Radon has no positive electron affinity: its atomic anion is unbound.

The electron affinity of the thorium atom is 59 kJ/mol.

The element uranium has an electron affinity of 30 kJ/mol.